Simulation summary

| formula | space group | functional | volume [Å³ per atom] | measured |
|---|---|---|---|---|
| rhombohedral MoTiHfS₆ | R3 | rVV10 | 20.2 | - |
| Na3TaF8 | C2/c | LDA | 11.5 | volume 12.42 Å³/atom (diffraction) |
| tetragonal NiPt₉Mg₂ | P4/mmm | PBEsol | 14.6 | - |
| monoclinic CrAgP₂S₆ | P2/c | r2SCAN+rVV10 | 20.3 | volume 20.25 Å³/atom (293 K, diffraction) |